Calculated properties

[r²SCAN shifted to the HSE06 gap] Na3CaB5O10 in No. 2: refractive index n (λ → ∞) = 1.54, electronic part of the relative permittivity (ε_el) = 2.37, n at 589 nm = 1.55, long-wavelength birefringence = 0.048, optical anisotropy Δn (589 nm) = 0.049, ν_d = 70
[r²SCAN+rVV10 shifted to the HSE06 gap] AlI2Cl in No. 8: refractive index n (λ → ∞) = 1.91, electronic part of the relative permittivity (ε_el) = 3.64, n at 589 nm = 1.96, long-wavelength birefringence = 0.091, optical anisotropy Δn (589 nm) = 0.104, ν_d = 24
[r²SCAN shifted to the HSE06 gap] CuAuNb2S4 in P-3m1: refractive index n (λ → ∞) = 3.72, electronic part of the relative permittivity (ε_el) = 13.8, n at 589 nm = 4.54, long-wavelength birefringence = 0.409, optical anisotropy Δn (589 nm) = 0.561, absorption threshold for vertical transitions at α = 1 μm⁻¹ = 1.26 eV
[r²SCAN shifted to the HSE06 gap] alpha-Ga2O3 in No. 167: refractive index n (λ → ∞) = 1.92, electronic part of the relative permittivity (ε_el) = 3.68, n at 589 nm = 1.94, long-wavelength birefringence = 0.027, optical anisotropy Δn (589 nm) = 0.028, ν_d = 49; vs experiment: electronic permittivity = 3.69 (α, corundum); Ga2O3 (R-3c): refractive index = 2.01 (film, 269 nm, at 633 nm, spectroscopic ellipsometry)
[r²SCAN+U shifted to the HSE06 gap] Cs2NaMnO4 in No. 11: refractive index n (λ → ∞) = 1.81, electronic part of the relative permittivity (ε_el) = 3.27, n at 589 nm = 1.85, long-wavelength birefringence = 0.035, optical anisotropy Δn (589 nm) = 0.040, ν_d = 23
[r²SCAN+rVV10 shifted to the HSE06 gap] Rb2PdBi2 in Cmcm: refractive index n (λ → ∞) = 3.46, electronic part of the relative permittivity (ε_el) = 12.0, n at 589 nm = 3.06, long-wavelength birefringence = 0.769, optical anisotropy Δn (589 nm) = 0.737, absorption threshold for vertical transitions at α = 1 μm⁻¹ = 1.06 eV
[r²SCAN+rVV10 shifted to the HSE06 gap] LaInSn2Br8 in No. 10: refractive index n (λ → ∞) = 2.17, electronic part of the relative permittivity (ε_el) = 4.69, n at 589 nm = 2.31, long-wavelength birefringence = 0.026, optical anisotropy Δn (589 nm) = 0.023, absorption threshold for vertical transitions at α = 1 μm⁻¹ = 2.84 eV
[r²SCAN+rVV10 shifted to the HSE06 gap] MoAt3 in No. 193: refractive index n (λ → ∞) = 2.71, electronic part of the relative permittivity (ε_el) = 7.36, n at 589 nm = 3.34, long-wavelength birefringence = 0.242, optical anisotropy Δn (589 nm) = 0.532, absorption threshold for vertical transitions at α = 1 μm⁻¹ = 2.18 eV
[r²SCAN shifted to the HSE06 gap] Cd2MnS3 in No. 8: refractive index n (λ → ∞) = 2.26, electronic part of the relative permittivity (ε_el) = 5.13, n at 589 nm = 2.40, long-wavelength birefringence = 0.024, optical anisotropy Δn (589 nm) = 0.029, absorption threshold for vertical transitions at α = 1 μm⁻¹ = 2.65 eV
[r²SCAN+rVV10 shifted to the HSE06 gap] Na3Ca3AlSb4 in No. 186: refractive index n (λ → ∞) = 2.88, electronic part of the relative permittivity (ε_el) = 8.31, n at 589 nm = 3.48, long-wavelength birefringence = 0.042, optical anisotropy Δn (589 nm) = 0.119, absorption threshold for vertical transitions at α = 1 μm⁻¹ = 1.83 eV
[r²SCAN shifted to the HSE06 gap + spin-orbit coupling] Cs2NaLi2I5 in No. 12: refractive index n (λ → ∞) = 1.81, electronic part of the relative permittivity (ε_el) = 3.29, n at 589 nm = 1.86, long-wavelength birefringence = 0.007, optical anisotropy Δn (589 nm) = 0.008, ν_d = 26
[r²SCAN shifted to the HSE06 gap] Li4YOsO6 in No. 5: refractive index n (λ → ∞) = 2.02, electronic part of the relative permittivity (ε_el) = 4.07, n at 589 nm = 2.09, long-wavelength birefringence = 0.070, optical anisotropy Δn (589 nm) = 0.077, ν_d = 16
[r²SCAN shifted to the HSE06 gap] RbBrO4 in No. 62: refractive index n (λ → ∞) = 1.62, electronic part of the relative permittivity (ε_el) = 2.63, n at 589 nm = 1.64, long-wavelength birefringence = 0.014, optical anisotropy Δn (589 nm) = 0.015, ν_d = 53
[r²SCAN shifted to the HSE06 gap] Ba2CaUO6 in C2/m: refractive index n (λ → ∞) = 1.95, electronic part of the relative permittivity (ε_el) = 3.79, n at 589 nm = 1.98, long-wavelength birefringence = 0.021, optical anisotropy Δn (589 nm) = 0.022, ν_d = 36
[r²SCAN+rVV10 shifted to the HSE06 gap] CuMgScTe3 in No. 11: refractive index n (λ → ∞) = 3.23, electronic part of the relative permittivity (ε_el) = 10.4, n at 589 nm = 4.06, long-wavelength birefringence = 0.133, optical anisotropy Δn (589 nm) = 0.699, absorption threshold for vertical transitions at α = 1 μm⁻¹ = 1.57 eV
[r²SCAN+rVV10 shifted to the HSE06 gap] SrPaCl6 in C2/m: refractive index n (λ → ∞) = 1.68, electronic part of the relative permittivity (ε_el) = 2.83, n at 589 nm = 1.70, long-wavelength birefringence = 0.038, optical anisotropy Δn (589 nm) = 0.040, ν_d = 45
[r²SCAN shifted to the HSE06 gap] CuSnIrS4 in No. 74: refractive index n (λ → ∞) = 3.09, electronic part of the relative permittivity (ε_el) = 9.54, n at 589 nm = 3.64, long-wavelength birefringence = 0.129, optical anisotropy Δn (589 nm) = 0.131, absorption threshold for vertical transitions at α = 1 μm⁻¹ = 1.91 eV
[r²SCAN shifted to the HSE06 gap] RbMn5S8 in No. 1: refractive index n (λ → ∞) = 3.21, electronic part of the relative permittivity (ε_el) = 10.3, n at 589 nm = 3.21, long-wavelength birefringence = 0.258, optical anisotropy Δn (589 nm) = 0.714, absorption threshold for vertical transitions at α = 1 μm⁻¹ = 1.16 eV
[r²SCAN shifted to the HSE06 gap] Ta2NbO7F in No. 65: refractive index n (λ → ∞) = 2.21, electronic part of the relative permittivity (ε_el) = 4.90, n at 589 nm = 2.30, long-wavelength birefringence = 0.382, optical anisotropy Δn (589 nm) = 0.455, ν_d = 20
[r²SCAN+rVV10 shifted to the HSE06 gap] CsBaAsS4 in No. 62: refractive index n (λ → ∞) = 2.12, electronic part of the relative permittivity (ε_el) = 4.48, n at 589 nm = 2.20, long-wavelength birefringence = 0.051, optical anisotropy Δn (589 nm) = 0.079, ν_d = 17
[r²SCAN shifted to the HSE06 gap] Cs3Ca2HgF9 in No. 164: refractive index n (λ → ∞) = 1.54, electronic part of the relative permittivity (ε_el) = 2.38, n at 589 nm = 1.55, long-wavelength birefringence = 0.000, optical anisotropy Δn (589 nm) = 0.000, ν_d = 72
[r²SCAN+rVV10 shifted to the HSE06 gap] InTaCl6 in R-3m: refractive index n (λ → ∞) = 2.12, electronic part of the relative permittivity (ε_el) = 4.50, n at 589 nm = 2.25, long-wavelength birefringence = 0.063, optical anisotropy Δn (589 nm) = 0.091, ν_d = 10
[r²SCAN shifted to the HSE06 gap] AcAgMo2O8 in P-3m1: refractive index n (λ → ∞) = 1.89, electronic part of the relative permittivity (ε_el) = 3.57, n at 589 nm = 1.93, long-wavelength birefringence = 0.035, optical anisotropy Δn (589 nm) = 0.030, ν_d = 30
[r²SCAN+rVV10 shifted to the HSE06 gap] CuBrCl4 in No. 15: refractive index n (λ → ∞) = 2.58, electronic part of the relative permittivity (ε_el) = 6.65, n at 589 nm = 1.84, long-wavelength birefringence = 0.876, optical anisotropy Δn (589 nm) = 1.393, absorption threshold for vertical transitions at α = 1 μm⁻¹ = 1.28 eV